{"compound": "Co2SiO4", "space_group": "Pnma", "method": "optB86b-vdW", "local spin moment on Co [Bohr magnetons]": 2.44, "expt.": "ordered moment 3.86 μB (olivine, single crystal, for Co, 2.5 K, Co1 site (0,0,0), total moment, single-crystal neutron diffraction)"}
{"compound": "dicobalt boride", "space_group": "I4/mcm, tetragonal", "method": "r2SCANh", "local spin moment on Co [Bohr magnetons]": 1.59, "expt.": "ordered moment 0.81 μB (single crystal, for Co, magnetometry)"}